{"compound": "tetragonal Cu2HgSnTe4", "space_group": "I-42m, No. 121", "method": "r²SCAN, harmonic", "top of the phonon spectrum by r2SCAN [cm⁻¹]": 189, "lowest phonon among the waves that double the cell (negative if imaginary) by r2SCAN [cm⁻¹]": 28, "ratio of the lowest phonon gap's upper edge to its lower (1 if there is no gap) by r2SCAN": 1, "root-mean-square displacement of Sn along one axis at 0 K by r2SCAN [Å]": 0.0403, "mean frequency of Sn's vibrations by r2SCAN [cm⁻¹]": 126, "mean force constant of Sn by r2SCAN [N/m]": 135}
{"compound": "monoclinic K2Cr2GeSe6", "space_group": "C2/m, No. 12", "method": "r²SCAN+rVV10", "nearest neighbours (Cr–Se) [Å]": 2.53, "nearest neighbours (Ge–Se) [Å]": 2.56, "nearest neighbours (K–Se) [Å]": 3.24}
{"compound": "Y2Ir3PtGe4", "space_group": "P-4m2", "method": "r2SCAN", "colour CIELAB (L*)": 74, "colour CIELAB (a*)": 4, "colour CIELAB (b*)": 7, "colour CIELAB (C*)": 8}
{"compound": "hexagonal Sm3WO6(BO3)", "space_group": "P63, No. 173", "method": "r2SCAN", "remark": "4f levels left out", "calculated band gap [eV]": 3.8}
{"compound": "tetragonal Ga2GeTe", "space_group": "I-42d, No. 122", "system": "Te interstitial, under the most favorable growth conditions for the defect", "method": "r²SCAN+rVV10 with HSE06 band edges", "remark": "further charges may be stable", "formation energy with Fermi level at valence band top (charge +2) [eV]": 3.33, "formation energy with Fermi level at valence band top (charge +1) [eV]": 3.20, "formation energy with Fermi level at valence band top (charge 0) [eV]": 3.17, "formation energy with Fermi level at valence band top (charge -1) [eV]": 4.29, "formation energy with Fermi level at valence band top (charge -2) [eV]": 5.23}
{"compound": "orthorhombic BaAu2AsSe4", "space_group": "I222, No. 23", "method": "r²SCAN+rVV10", "unscreened plasma energy of free electrons [eV]": 1.70, "least unscreened plasma energy over polarisations [eV]": 1.42, "lowest plasmon [eV]": 0.54, "interband onset [eV]": 0.73, "width of clear window above plasmon [eV]": 0.18, "sunlight absorbed by an opaque piece [%]": 68}
{"compound": "rhombohedral Mg15Ni14O32", "space_group": "R32, No. 155", "system": "temperature: 300", "method": "r²SCAN+U", "remark": "without scattering by spins", "lattice thermal conductivity in its best direction at 300 K by the Boltzmann equation in r2SCAN+U [W/(m K)]": 10.04, "mean lattice thermal conductivity with one isotope of each element at 300 K by the Boltzmann equation in r2SCAN+U [W/(m K)]": 9.59, "lattice thermal conductivity along a at 300 K by the Boltzmann equation in r2SCAN+U [W/(m K)]": 9.25, "lattice thermal conductivity along b at 300 K by the Boltzmann equation in r2SCAN+U [W/(m K)]": 9.25, "lattice thermal conductivity along c at 300 K by the Boltzmann equation in r2SCAN+U [W/(m K)]": 10.04}
{"compound": "monoclinic B2S2O9", "space_group": "C2, No. 5", "system": "+0.5% isotropic strain within the (001) plane", "method": "HSE06+D3", "calculated band gap [eV]": 9.3}
{"compound": "triclinic SrRh2(P2O7)2", "space_group": "P-1, No. 2", "system": "free carriers (electrons)", "method": "r²SCAN + spin-orbit coupling", "Seebeck coefficient at 600 K (doping 1e+18 per cm³) [μV/K]": -725, "Seebeck coefficient at 600 K (doping 1e+19 per cm³) [μV/K]": -527, "Seebeck coefficient at 600 K (doping 1e+20 per cm³) [μV/K]": -331, "Seebeck coefficient at 600 K (doping 1e+21 per cm³) [μV/K]": -146}
{"compound": "cubic Cu6SnWSe8", "space_group": "F-43m, No. 216", "system": "Sn on the Cu site, under the most favorable growth conditions for the defect", "method": "r²SCAN with HSE06 band edges", "remark": "further charges may be stable", "formation energy with Fermi level at valence band top (charge +2) [eV]": 0.88, "formation energy with Fermi level at valence band top (charge +1) [eV]": 0.65, "formation energy with Fermi level at valence band top (charge 0) [eV]": 1.69}
{"compound": "NbCuAl", "space_group": "I4mm", "method": "r2SCAN", "colour CIELAB (L*)": 75, "colour CIELAB (a*)": 5, "colour CIELAB (b*)": -3, "colour CIELAB (C*)": 6}
{"compound": "hexagonal dinickel germanide (Ni2Ge)", "space_group": "P63/mmc, No. 194", "method": "HSE06", "calculated band gap [eV]": 0.0}
{"compound": "monoclinic La2CrO6", "space_group": "C2/c, No. 15", "system": "free carriers (electrons)", "method": "HSE06 + spin-orbit coupling", "remark": "The electrons are so heavy that they may hop rather than move in bands, which the calculation assumes", "highest power factor over relaxation time (300 K) [×10¹⁰ W/(m K² s)]": 9.9, "highest power factor over relaxation time (600 K) [×10¹⁰ W/(m K² s)]": 14}
{"compound": "cubic Sr2HfAlO6", "space_group": "Fm-3m, No. 225", "method": "HSE06", "lowest optical phonon at the zone centre (negative if imaginary) [cm⁻¹]": 85.44}
{"compound": "orthorhombic Hf3GeN", "space_group": "Cmcm, No. 63", "method": "r2SCAN", "formation energy [eV/atom]": -1.3}
{"compound": "tetragonal YRhPtSi2", "space_group": "P4/nmm, No. 129", "method": "r2SCAN", "formation energy [eV/atom]": -1.2}
{"compound": "cubic SrPd4F12", "space_group": "Im-3, No. 204", "method": "r2SCAN", "mean spin splitting in the top 1 eV of filled states [eV]": 0.018, "mean spin splitting in the bottom 1 eV of empty states [eV]": 0.015, "best other order less best altermagnet [meV per magnetic atom]": 12}
{"compound": "La3ONS2", "space_group": "C2/m", "system": "C on N's site, in the growth that favours it most", "method": "r²SCAN with HSE06 band edges", "formation energy with Fermi level at valence band top (charge +1) [eV]": 1.16, "formation energy with Fermi level at valence band top (charge 0) [eV]": 2.29, "formation energy with Fermi level at valence band top (charge -1) [eV]": 4.14}
{"compound": "orthorhombic LaPdZn2", "space_group": "Cmcm, No. 63", "method": "r2SCAN", "elastic constant (C11) [GPa]": 128, "elastic constant (C12) [GPa]": 61.7, "elastic constant (C13) [GPa]": 87.6, "elastic constant (C22) [GPa]": 131, "elastic constant (C23) [GPa]": 41.1, "elastic constant (C33) [GPa]": 90.7}
{"compound": "rhombohedral Na2SnGeCl6", "space_group": "R3, No. 146", "method": "r²SCAN+rVV10 shifted to the HSE06 gap", "refractive index at 589 nm (across c)": 1.89, "refractive index at 589 nm (along c)": 1.87}
{"compound": "hexagonal Ca5P3", "space_group": "P63/mcm, No. 193", "method": "r2SCAN", "log moment slope with log volume": -0.13, "hydrostatic bulk modulus [GPa]": 46.0}
{"compound": "YMg(100)/Ba2Bi2O5(100)", "method": "r²SCAN+rVV10", "remark": "this method failed a lab check: work of separation", "work of separation [J/m²]": 3.30}
{"compound": "CuHfVO5", "space_group": "P-1", "method": "r2SCAN", "formation energy [eV/atom]": -2.6}
{"compound": "TlSe-type thallium monosulfide", "method": "PBEsol", "volume [Å³/atom]": 25, "experimental value": "volume 25.76 Å³/atom (diffraction)"}